Task: estimate the r2SCAN meta-GGA result for Cs2NaVO4 [P2_1/m].
Answer: S_vib(50 K) 39.2 J/(mol K), S_vib(100 K) 95.2 J/(mol K), S_vib(200 K) 181.6 J/(mol K), S_vib(298 K) 243.2 J/(mol K), S_vib(600 K) 367.2 J/(mol K) and S_vib(1000 K) 464.8 J/(mol K)

Task: estimate the r2SCAN+rVV10 result for Sr2CdAs2 [Cmc2_1].
Answer: S_vib(50 K) 28.5 J/(mol K), S_vib(100 K) 81.5 J/(mol K), S_vib(200 K) 156.5 J/(mol K), S_vib(298 K) 204.0 J/(mol K), S_vib(600 K) 289.5 J/(mol K) and S_vib(1000 K) 353.0 J/(mol K)

Q: What does r2SCAN+rVV10 give for Cd4TeSeS2 [I-42m]?
A: The S_vib(50 K) is 65.6 J/(mol K), the S_vib(100 K) is 142.4 J/(mol K), the S_vib(200 K) is 254.4 J/(mol K), the S_vib(298 K) is 328.0 J/(mol K), the S_vib(600 K) is 463.2 J/(mol K) and the S_vib(1000 K) is 564.8 J/(mol K).

Task: estimate the r2SCAN meta-GGA result for delta-TaNi3.
Answer: S_vib(50 K) 7.2 J/(mol K), S_vib(100 K) 32.8 J/(mol K), S_vib(200 K) 83.2 J/(mol K), S_vib(298 K) 118.8 J/(mol K), S_vib(600 K) 186.0 J/(mol K) and S_vib(1000 K) 236.4 J/(mol K)

Task: estimate the r2SCAN+rVV10 result for Ba3GeS5 [I4/mcm].
Answer: S_vib(50 K) 49.5 J/(mol K), S_vib(100 K) 131.4 J/(mol K), S_vib(200 K) 252.0 J/(mol K), S_vib(298 K) 333.0 J/(mol K), S_vib(600 K) 484.2 J/(mol K) and S_vib(1000 K) 596.7 J/(mol K)

Task: estimate the r2SCAN+rVV10 result for MgMoTeO6 [P2_12_12].
Answer: S_vib(50 K) 13.5 J/(mol K), S_vib(100 K) 47.7 J/(mol K), S_vib(200 K) 119.7 J/(mol K), S_vib(298 K) 180.9 J/(mol K), S_vib(600 K) 312.3 J/(mol K) and S_vib(1000 K) 420.3 J/(mol K)

Task: estimate the r2SCAN+U result for Ca2VO4 [I-42d].
Answer: S_vib(50 K) 7.7 J/(mol K), S_vib(100 K) 32.2 J/(mol K), S_vib(200 K) 91.0 J/(mol K), S_vib(298 K) 140.0 J/(mol K), S_vib(600 K) 246.4 J/(mol K) and S_vib(1000 K) 331.1 J/(mol K)

Task: estimate the r2SCAN meta-GGA result for X1-Er2SiO5.
Answer: S_vib(50 K) 11.2 J/(mol K), S_vib(100 K) 40.0 J/(mol K), S_vib(200 K) 100.8 J/(mol K), S_vib(298 K) 152.0 J/(mol K), S_vib(600 K) 267.2 J/(mol K) and S_vib(1000 K) 362.4 J/(mol K)

Q: What does r2SCAN meta-GGA give for SrMgPt [Pnma]?
A: The S_vib(50 K) is 18.9 J/(mol K), the S_vib(100 K) is 49.5 J/(mol K), the S_vib(200 K) is 92.7 J/(mol K), the S_vib(298 K) is 120.9 J/(mol K), the S_vib(600 K) is 171.9 J/(mol K) and the S_vib(1000 K) is 210.0 J/(mol K).

Task: estimate the r2SCAN meta-GGA result for HgBeSe2 [Pna2_1].
Answer: S_vib(50 K) 26.4 J/(mol K), S_vib(100 K) 59.2 J/(mol K), S_vib(200 K) 107.6 J/(mol K), S_vib(298 K) 141.6 J/(mol K), S_vib(600 K) 207.2 J/(mol K) and S_vib(1000 K) 257.2 J/(mol K)

Task: estimate the r2SCAN meta-GGA result for ScTiSbO6 [P-31c].
Answer: S_vib(50 K) 6.3 J/(mol K), S_vib(100 K) 28.8 J/(mol K), S_vib(200 K) 89.1 J/(mol K), S_vib(298 K) 147.6 J/(mol K), S_vib(600 K) 279.9 J/(mol K) and S_vib(1000 K) 387.9 J/(mol K)

Task: estimate the r2SCAN meta-GGA result for Al2AsP [P-4m2].
Answer: S_vib(50 K) 6.0 J/(mol K), S_vib(100 K) 24.0 J/(mol K), S_vib(200 K) 62.0 J/(mol K), S_vib(298 K) 93.6 J/(mol K), S_vib(600 K) 157.2 J/(mol K) and S_vib(1000 K) 207.2 J/(mol K)

Task: estimate the r2SCAN meta-GGA result for Ba3Mn2S7 [I4/mmm].
Answer: S_vib(50 K) 55 J/(mol K), S_vib(100 K) 164 J/(mol K), S_vib(200 K) 332 J/(mol K), S_vib(298 K) 443 J/(mol K), S_vib(600 K) 647 J/(mol K) and S_vib(1000 K) 799 J/(mol K)

Task: estimate the r2SCAN+rVV10 result for AgIn2AsS2 [I-4m2].
Answer: S_vib(50 K) 45.0 J/(mol K), S_vib(100 K) 96.6 J/(mol K), S_vib(200 K) 175.8 J/(mol K), S_vib(298 K) 229.8 J/(mol K), S_vib(600 K) 330.6 J/(mol K) and S_vib(1000 K) 406.8 J/(mol K)

Q: What does r2SCAN meta-GGA give for rock-salt GdP?
A: The S_vib(50 K) is 6.4 J/(mol K), the S_vib(100 K) is 21.2 J/(mol K), the S_vib(200 K) is 46.8 J/(mol K), the S_vib(298 K) is 64.6 J/(mol K), the S_vib(600 K) is 98.2 J/(mol K) and the S_vib(1000 K) is 123.4 J/(mol K).

Q: What does r2SCAN+rVV10 give for YAuTe2 [R3m]?
A: The S_vib(50 K) is 39.6 J/(mol K), the S_vib(100 K) is 87.2 J/(mol K), the S_vib(200 K) is 149.2 J/(mol K), the S_vib(298 K) is 187.6 J/(mol K), the S_vib(600 K) is 256.4 J/(mol K) and the S_vib(1000 K) is 307.2 J/(mol K).

Q: What does r2SCAN meta-GGA give for L12 MnPt3 [Pm-3m]?
A: The S_vib(50 K) is 16.0 J/(mol K), the S_vib(100 K) is 53.6 J/(mol K), the S_vib(200 K) is 110.8 J/(mol K), the S_vib(298 K) is 148.4 J/(mol K), the S_vib(600 K) is 216.4 J/(mol K) and the S_vib(1000 K) is 267.2 J/(mol K).

Task: estimate the r2SCAN meta-GGA result for CaGd2O4 [Pnma].
Answer: S_vib(50 K) 13.3 J/(mol K), S_vib(100 K) 47.6 J/(mol K), S_vib(200 K) 116.2 J/(mol K), S_vib(298 K) 171.5 J/(mol K), S_vib(600 K) 282.8 J/(mol K) and S_vib(1000 K) 369.6 J/(mol K)

Task: estimate the r2SCAN meta-GGA result for Li2W2O7 [P-1].
Answer: S_vib(50 K) 16 J/(mol K), S_vib(100 K) 52 J/(mol K), S_vib(200 K) 132 J/(mol K), S_vib(298 K) 202 J/(mol K), S_vib(600 K) 361 J/(mol K) and S_vib(1000 K) 492 J/(mol K)

Q: What does r2SCAN+rVV10 give for Ba2Ca2Sb2O [I4/mmm]?
A: The S_vib(50 K) is 37.8 J/(mol K), the S_vib(100 K) is 105.7 J/(mol K), the S_vib(200 K) is 204.4 J/(mol K), the S_vib(298 K) is 269.5 J/(mol K), the S_vib(600 K) is 388.5 J/(mol K) and the S_vib(1000 K) is 476.7 J/(mol K).

Task: estimate the r2SCAN meta-GGA result for delafossite YbAgO2.
Answer: S_vib(50 K) 18.0 J/(mol K), S_vib(100 K) 42.8 J/(mol K), S_vib(200 K) 82.8 J/(mol K), S_vib(298 K) 113.6 J/(mol K), S_vib(600 K) 176.8 J/(mol K) and S_vib(1000 K) 226.4 J/(mol K)

Task: estimate the r2SCAN meta-GGA result for Tm2ZnS4 [Pnma].
Answer: S_vib(50 K) 28.0 J/(mol K), S_vib(100 K) 77.7 J/(mol K), S_vib(200 K) 164.5 J/(mol K), S_vib(298 K) 226.1 J/(mol K), S_vib(600 K) 343.0 J/(mol K) and S_vib(1000 K) 430.5 J/(mol K)

Q: What does r2SCAN meta-GGA give for Y2Cu2O5 [Pnma]?
A: The S_vib(50 K) is 12.6 J/(mol K), the S_vib(100 K) is 48.6 J/(mol K), the S_vib(200 K) is 126.9 J/(mol K), the S_vib(298 K) is 192.6 J/(mol K), the S_vib(600 K) is 332.1 J/(mol K) and the S_vib(1000 K) is 442.8 J/(mol K).
As measured, Y2Cu2O5 (Pna21) has a standard entropy of 196.5 J/(mol K) (powder, 298.15 K, adiabatic calorimetry).

Q: What does r2SCAN meta-GGA give for La3SbO7 [Cmcm]?
A: The S_vib(50 K) is 21 J/(mol K), the S_vib(100 K) is 70 J/(mol K), the S_vib(200 K) is 172 J/(mol K), the S_vib(298 K) is 254 J/(mol K), the S_vib(600 K) is 426 J/(mol K) and the S_vib(1000 K) is 561 J/(mol K).

Q: What does r2SCAN meta-GGA give for Hf2CP [P6_3/mmc]?
A: The S_vib(50 K) is 7.2 J/(mol K), the S_vib(100 K) is 27.6 J/(mol K), the S_vib(200 K) is 67.2 J/(mol K), the S_vib(298 K) is 98.4 J/(mol K), the S_vib(600 K) is 161.6 J/(mol K) and the S_vib(1000 K) is 211.2 J/(mol K).

Task: estimate the r2SCAN meta-GGA result for HgCdO2 [C2/m].
Answer: S_vib(50 K) 20.4 J/(mol K), S_vib(100 K) 48.0 J/(mol K), S_vib(200 K) 91.6 J/(mol K), S_vib(298 K) 123.6 J/(mol K), S_vib(600 K) 187.2 J/(mol K) and S_vib(1000 K) 236.8 J/(mol K)

Task: estimate the r2SCAN meta-GGA result for TaRuP [Pnma].
Answer: S_vib(50 K) 6.3 J/(mol K), S_vib(100 K) 24.3 J/(mol K), S_vib(200 K) 58.2 J/(mol K), S_vib(298 K) 83.4 J/(mol K), S_vib(600 K) 132.6 J/(mol K) and S_vib(1000 K) 170.1 J/(mol K)

Task: estimate the r2SCAN+rVV10 result for 2H-LaBr2 [P6_3/mmc].
Answer: S_vib(50 K) 22.5 J/(mol K), S_vib(100 K) 57.3 J/(mol K), S_vib(200 K) 103.2 J/(mol K), S_vib(298 K) 132.0 J/(mol K), S_vib(600 K) 183.6 J/(mol K) and S_vib(1000 K) 221.7 J/(mol K)

Q: What does r2SCAN meta-GGA give for NdNi2Ge2 [I4/mmm]?
A: The S_vib(50 K) is 19.5 J/(mol K), the S_vib(100 K) is 61.5 J/(mol K), the S_vib(200 K) is 130.0 J/(mol K), the S_vib(298 K) is 175.5 J/(mol K), the S_vib(600 K) is 260.5 J/(mol K) and the S_vib(1000 K) is 323.5 J/(mol K).

Q: What does r2SCAN meta-GGA give for RbB3N2H12 [P2_1/c]?
A: The S_vib(50 K) is 27 J/(mol K), the S_vib(100 K) is 67 J/(mol K), the S_vib(200 K) is 133 J/(mol K), the S_vib(298 K) is 189 J/(mol K), the S_vib(600 K) is 337 J/(mol K) and the S_vib(1000 K) is 491 J/(mol K).

Task: estimate the r2SCAN+U result for K2NiF4-type SrLaCoO4 [I4mm].
Answer: S_vib(50 K) 7.7 J/(mol K), S_vib(100 K) 35.0 J/(mol K), S_vib(200 K) 97.3 J/(mol K), S_vib(298 K) 149.1 J/(mol K), S_vib(600 K) 257.6 J/(mol K) and S_vib(1000 K) 343.7 J/(mol K)

Task: estimate the r2SCAN+U result for double perovskite Ca2FeOsO6.
Answer: S_vib(50 K) 9 J/(mol K), S_vib(100 K) 42 J/(mol K), S_vib(200 K) 124 J/(mol K), S_vib(298 K) 195 J/(mol K), S_vib(600 K) 347 J/(mol K) and S_vib(1000 K) 469 J/(mol K)